| Compound | Symmetry | Case | Method | Result | experiment |
|---|---|---|---|---|---|
| FeB4 | Pnnm | double counting: fixed, bands: r2scan, kelvin: 600 | r²SCAN+DMFT at 600 K with a fixed double counting, paramagnetic | paramagnet's gap by DMFT 0.0 eV; mass enhancement by DMFT 1.20; electronic heat capacity coefficient γ by DMFT, per formula unit 4.3 mJ/(mol K²); lasting local moment by DMFT 0.20 μB; largest instantaneous local moment along one axis by DMFT 1.57 μB | FeB4 (Pnnm): band gap = 0 eV (a metal, no gap), Sommerfeld coefficient = 10.2 mJ/(mol K²) (from the specific heat) |
| Hf2Ti2PdCu | Cmm2, orthorhombic | SL with (m, n) = (2, 2) | PBEsol+DMFT | electronic heat capacity coefficient γ 8.604 mJ/(mol K²) | - |
| Sc3Rh2In3 | P-62m | - | r²SCAN | energy above hull 22 meV/atom; cohesive energy 4.53 eV/atom; states at Fermi level 0.56 per eV per atom; unenhanced Sommerfeld coefficient 10.56 mJ/(mol K²); density 7.20 g/cm³ | - |
| FeNiCu2 | R3m, rhombohedral | - | r²SCAN | energy above hull 94 meV/atom; cohesive energy 4.24 eV/atom; states at Fermi level 0.56 per eV per atom; unenhanced Sommerfeld coefficient 5.28 mJ/(mol K²); density 8.85 g/cm³ | - |